{"compound": "cesium silver bismuth iodide", "space_group": "I4/m", "method": "r2SCAN", "formation energy [eV per atom]": -1.01}
{"compound": "Cu2PtCl6", "space_group": "P21/c", "method": "r2SCAN+rVV10", "formation energy [eV per atom]": -0.71}
{"compound": "Eu2BrClF2", "space_group": "P4/nmm", "method": "r2SCAN", "formation energy [eV per atom]": -3.39}
{"compound": "CuAu-type In0.5Ga0.5P", "method": "HSE06@PBE", "theoretical band gap [eV]": 1.77, "experimental value": "In0.5Ga0.5P (phase not stated): band gap = 1.83 eV (p-type)"}
{"compound": "K4ZnP2", "space_group": "R-3m", "method": "HSE06", "theoretical least direct gap [eV]": 1.76}
{"compound": "TaSiN2", "space_group": "P3m1", "method": "PBEsol", "lowest optical phonon at the zone centre (negative if imaginary) [cm⁻¹]": 189.0}
{"compound": "cation-first Mg2Cd2Se3Te/In2PAs at −0.6% strain with P–Zn pairs", "method": "VASP (LAK)", "remark": "positive if it keeps its carrier in the second material", "valence band offset [eV]": 0.960, "conduction band offset [eV]": -0.0154}
{"compound": "FeAg3", "space_group": "Pm-3m", "method": "AM05", "remark": "not the ground state", "density of states within about 0.4 eV of the Fermi level [states/eV per atom]": 1.273, "spin polarisation near the Fermi level [%]": -79.02, "largest spin moment on one atom [μB]": 3.088}
{"compound": "Mn2CoAgSb2", "space_group": "R3m", "system": "on the lattice of Mn2CoCuSb2", "method": "PBE", "mean distance to the nearest neighbour [Å]": 2.473, "mean distance from the Ag site to its 8 nearest neighbours [Å]": 2.661}
{"compound": "VMnGe", "space_group": "Pnma", "method": "r2SCAN, from the Fermi surface", "mean plasma frequency [eV]": 1.61}
{"compound": "Ag2MgSe2", "space_group": "P-3m1", "method": "r2SCAN", "density-of-states mass of the electrons [mₑ]": 0.10, "electron mass in the lightest direction [mₑ]": 0.09, "electron mass in the heaviest direction [mₑ]": 0.12, "electrons' distance to the next band at their edge [eV]": 2.89, "density-of-states mass of the holes [mₑ]": 2.31, "hole mass in the lightest direction [mₑ]": 0.28}
{"compound": "AuCrSe2", "space_group": "P6_3/mmc", "method": "r2SCAN", "largest atomic moment [μB]": 2.89, "magnetisation [T]": 0.00, "lead of parallel spins over the best other order [meV per magnetic atom]": -6}
{"compound": "rubidium aluminate", "space_group": "P2_12_12_1", "method": "PBE", "net magnetic moment [μB per atom]": 0.00}
{"compound": "aluminum arsenide", "system": "-0.75% (110) biaxial strain", "method": "r2SCAN+D3(BJ)", "lowest optical phonon at the zone centre (negative if imaginary) [cm⁻¹]": 367.7}
{"compound": "ordered W0.5Mo0.5Se2", "space_group": "Pmma", "system": "free-standing 2D crystal, 1 layer thick", "method": "PET-OMat-S+D3(BJ) (machine-learned potential)", "cleavage energy [J/m²]": 0.55}
{"compound": "delta-titanium dihydride", "method": "PBE", "volume [Å³ per atom]": 7.2, "experimental value": "volume = 7.42 Å³/atom (diffraction)"}
{"compound": "GdW2N4", "space_group": "Pc", "method": "r2SCAN", "volume [Å³ per atom]": 12.5}
{"compound": "alpha-quartz SiO2", "space_group": "P3121", "method": "PBEsol", "lowest optical phonon at the zone centre (negative if imaginary) [cm⁻¹]": 121.6, "mean lattice thermal conductivity at 300 K [W/(m K)]": 5.157, "lattice thermal conductivity across the c axis at 300 K [W/(m K)]": 4.058, "mean lattice thermal conductivity at 300 K with a single isotope of each element [W/(m K)]": 5.168, "experimental value": "thermal conductivity = 7.69 W/(m K) (quartz), thermal conductivity = 6.8 W/(m K) (α-quartz, single crystal, in the basal plane, 273 K)"}
{"compound": "Ba3MgS4", "space_group": "Pm-3m", "method": "PBEsol", "remark": "doubtful: the cell and its end members may not have kept one structure", "energy of mixing from MgS and BaS in the Fm-3m structure [meV/atom]": 210.2}
{"compound": "AuCu I", "method": "PBEsol", "lattice constant a [Å]": 2.838, "lattice constant c [Å]": 3.517, "density [g/cm³]": 15.27, "mean distance to the nearest neighbour [Å]": 2.669, "experimental value": "a = 2.8, c = 3.67 Å (diffraction); AuCu (tetra-auricupride, P4/mmm): density = 15.03 g/cm³"}
{"compound": "SnSi2O6", "space_group": "C222", "system": "at 2 GPa", "method": "LDA", "remark": "doubtful", "hole mass (harmonic mean over directions) [m_e]": 1.775}
{"compound": "SrCaTi2O6", "space_group": "I-42m", "system": "+0.8% (001) biaxial strain", "method": "LDA", "remark": "doubtful", "hole mass (harmonic mean over directions) [m_e]": 1.876}
{"compound": "NbRuSi", "space_group": "F-43m", "method": "r2SCAN", "remark": "without LO-TO splitting", "highest zone-center phonon frequency [cm⁻¹]": 260}
{"compound": "B2 rhodium aluminide", "space_group": "Pm-3m", "method": "PBE", "remark": "doubtful", "density of states within about 0.2 eV of the Fermi level [states/eV per atom]": 0.291, "mean Fermi velocity [10⁵ m/s]": 5.463}
{"compound": "Hf5Ir3", "space_group": "P6_3/mcm", "method": "PBE", "net magnetic moment [μB per atom]": 0.00}
{"compound": "NiFe(CN)4", "space_group": "Cmmm", "method": "r2SCAN", "remark": "the magnetic order is undecided", "net magnetic moment [μB per atom]": 0.20}
{"compound": "4H-SiC, doped with 10^16.7 cm⁻³ In, grown at 1550 °C with anion share 1 and 10^−1 bar of hydrogen", "method": "VASP (PBEsol)", "remark": "hydrogen from H2 or its compound with the anion, whichever gives it the lower chemical potential", "acceptor level [eV]": 0.274, "supersaturation [eV]": 1.23}
{"compound": "B2 NiAl", "space_group": "Pm-3m", "method": "vdW-DF-C09", "volume [Å³ per atom]": 11.9, "experimental value": "volume = 11.96 Å³/atom (diffraction)"}
{"compound": "Ta2SnSiC4", "space_group": "P3m1", "system": "SL with (m, n) = (2, 2)", "method": "PET-MAD-S 1.6 (machine-learned potential)", "volume [Å³ per atom]": 13.7}
{"compound": "Si2GeC", "space_group": "P-4m2", "method": "GFN1-xTB (tight binding)", "remark": "doubtful: the cell and its end members may not have kept one structure", "energy of mixing from SiC and SiGe in the F-43m structure [meV/atom]": 196.3}
{"compound": "AgCdGaSe3", "space_group": "C222_1", "method": "HSE06", "theoretical band gap [eV]": 1.35}
{"compound": "CsAuO2", "space_group": "Cmcm", "method": "HSE06", "theoretical least direct gap [eV]": 3.65, "theoretical band gap with spin-orbit coupling [eV]": 3.37}